Simulation summary

PdMg<sub>3</sub> (P6<sub>3</sub>/mmc) by r2SCAN meta-GGA -> elastic constant (C11) 97.7 GPa, elastic constant (C12) 58.3 GPa, elastic constant (C13) 37.1 GPa, elastic constant (C33) 114 GPa, elastic constant (C44) 13.3 GPa
CoK<sub>2</sub>Br<sub>2</sub>F<sub>2</sub> (C2/m) by r2SCAN+U -> energy above hull 39 meV/atom, density 3.50 g/cm³
half-Heusler titanium cobalt antimonide (F-43m), (001)-plane biaxial strain: +1.6% by DFT (PBEsol) -> volume 17 Å³/atom
Ti<sub>2</sub>SiN (P6<sub>3</sub>/mmc) by r2SCAN meta-GGA -> density 4.68 g/cm³, energy above competing phases 59 meV/atom, cohesive energy 6.02 eV/atom, states at Fermi level 0.32 per eV per atom
Dy<sub>2</sub>Ti<sub>2</sub>O<sub>7</sub> (dysprosium titanate) (P2<sub>1</sub>) by HSE06 hybrid DFT (remark: 4f levels left out) -> calculated least direct gap 4.72 eV
In4AlAs3Sb2 (Imm2) by r2SCAN50 -> calculated smallest direct gap 2.660 eV
Ta<sub>6</sub>S(10-1) [C2/c]/Ba<sub>2</sub>OTe(001) [P4/nmm] stack by r2SCAN+rVV10 with HSE06 band edges (remark: this method failed a lab check: a barrier's change between two metals on one substrate) -> electron barrier 0.316 eV, hole barrier 2.10 eV
ScTeSe (Cmcm), (001) surface, ending in ScTeSe over ScTeSe by r2SCAN+rVV10 -> outer atoms move out from slab middle (Sc) -0.54 Å, outer atoms move out from slab middle (Te) 0.50 Å, outer atoms move out from slab middle (Se) -0.08 Å
RbBe<sub>4</sub>B<sub>3</sub>O<sub>9</sub> (Pnma) by r2SCAN meta-GGA -> field gradient Vzz (Rb) 6.23 ×10²¹ V/m², field gradient's asymmetry (Rb) 0.13, quadrupole coupling size (Rb) 20.1 MHz, highest NQR line (Rb) 10.1 MHz
SnS<sub>3</sub> (P4/nmm) by PET-OMAD-S (machine-learned potential) -> volume 21 Å³/atom
AlScMgO<sub>4</sub> (Imma) by G0W0+BSE -> binding energy of the lowest direct exciton 0.865 eV, energy of the lowest bright exciton 6.052 eV, refractive index at 589 nm with excitons 1.863; vs measured: AlScMgO4 (YbFe2O4 type, R-3m): refractive index 1.8409 (single crystal, at 589 nm, in the basal plane, variable angle spectroscopic ellipsometry)
MoTa<sub>2</sub>S<sub>4</sub>Se<sub>2</sub> (P-6m2), (0001)-plane biaxial strain: +3% by rev-vdW-DF2 -> reflectance at 589 nm 35.91 %, refractive index at 589 nm 3.846, extinction coefficient at 589 nm 0.722, refractive index at 193 nm 2.068, extinction coefficient at 193 nm 1.948
RbUBr<sub>6</sub> (rubidium hexabromouranate(V)) (R-3) by r2SCAN+rVV10 -> vibrational free energy (50 K) 15 meV/atom, vibrational free energy (100 K) 5 meV/atom, vibrational free energy (200 K) -31 meV/atom, vibrational free energy (298 K) -78 meV/atom, vibrational free energy (600 K) -267 meV/atom, vibrational free energy (1000 K) -577 meV/atom
MnCo2Rh (F-43m), (100) surface by r2SCAN meta-GGA -> surface energy 2.1 J/m2
Al(111)/C-terminated WC(0001) (tungsten carbide type) interface by r2SCAN+rVV10 (remark: this method failed its lab check) -> work of separation 5.55 J/m², work of adhesion (at most twice the metal's surface energy) 2.06 J/m², contact angle 0 degrees
Co3RhSi2 (P4/nmm) by r2SCAN meta-GGA -> energy of formation -0.4 eV/atom
Ba2LuFeO6 (Fm-3m) by LC-ωPBE (remark: not the ground state) -> lowest optical phonon at the zone centre (negative if imaginary) 127.6 cm⁻¹
Ga<sub>2</sub>SeS<sub>2</sub> (Cc) by r2SCAN meta-GGA -> bulk over shear modulus 1.41, longitudinal sound speed 4.19 km/s, transverse sound speed 2.53 km/s, mean sound speed 2.79 km/s, Debye temperature 292 K, minimum lattice thermal conductivity 0.64 W/(m K)
ScHoB<sub>4</sub> (P6/mmm) by r2SCAN meta-GGA (remark: 4f moments left out) -> net moment 0.0 μB/atom
NbTi<sub>4</sub>S<sub>8</sub> (R-3m) by r2SCAN meta-GGA -> nearest neighbours (Ti–S) 2.42 Å, nearest neighbours (Nb–S) 2.47 Å
SrCuPaS4 (P21/m) by r2SCAN meta-GGA -> calculated band gap 0.7 eV
Zr5N2 (C2/c) by r2SCAN meta-GGA -> absorption of a small sphere in water (400 to 700 nm) 17 μm²/μm³, absorption of a small sphere in water (700 to 1350 nm) 5.7 μm²/μm³
Ga<sub>3</sub>Hf<sub>5</sub> (P6<sub>3</sub>/mcm), (0001)-plane biaxial strain: +1.6% by WC -> density of states within about 0.4 eV of the Fermi level 0.819 states/eV per atom
Rh<sub>2</sub>Ge (Pnma) by r2SCAN meta-GGA -> field gradient Vzz (Ge) 5.87 ×10²¹ V/m², field gradient's asymmetry (Ge) 0.27, quadrupole coupling size (Ge) 27.8 MHz, highest NQR line (Ge) 4.61 MHz
AuFr<sub>2</sub>SbCl<sub>6</sub> (Fm-3m) by r2SCAN+rVV10 -> distance to the next valence band 0.98 eV
GaFeSi (F-43m) by rSCAN (remark: doubtful: a missing or small moment may come from starting with too little spin, or none) -> energy of formation 0.1 eV/atom
In<sub>3</sub>Zn<sub>5</sub>La<sub>2</sub> (P-4m2) by DFT-LDA (remark: doubtful: it includes the strain energy of another functional's geometry) -> energy of formation -0.3 eV/atom
In0.4375Al0.5625As/InAs0.625P0.375 on InP(001) by HSE06+SOC -> electron barrier from the first layer into the second -0.609 eV, hole barrier from the first layer into the second -0.222 eV, calculated first layer's gap 1.528 eV, calculated second layer's gap 0.697 eV
CdCN<sub>2</sub> (cadmium cyanamide) (R-3m) by HSE06 hybrid DFT -> calculated band gap 3.6 eV
TiPb<sub>3</sub>O<sub>6</sub> (Cmc2<sub>1</sub>) by r2SCAN+SOC (remark: The undoped crystal's own electrons and holes change the coefficient by 10 μV/K or more up to 10¹⁸ per cm³ at 900 K, and the second set's often at heavier doping and lower temperature too. Those values hang on the gap, and on giving electrons and holes the same relaxation time. r2SCAN usually makes a gap too narrow. HSE06 gives these bands a gap of 1.93 eV) -> undoped conductivity over relaxation time (a, 900 K) 0.0032 ×10¹⁸ per Ω m s, undoped conductivity over relaxation time (b, 900 K) 0.00097 ×10¹⁸ per Ω m s, undoped conductivity over relaxation time (c, 900 K) 0.0016 ×10¹⁸ per Ω m s
AlPS<sub>4</sub> (aluminum thiophosphate) (C2/m), 2D slab, 2-layer by rVV10 -> cleavage energy 0.4 J/m2
Hf<sub>5</sub>MgN<sub>6</sub> (C2/m), neutral nitrogen vacancy, N-rich by r2SCAN meta-GGA -> defect formation energy 4.0 eV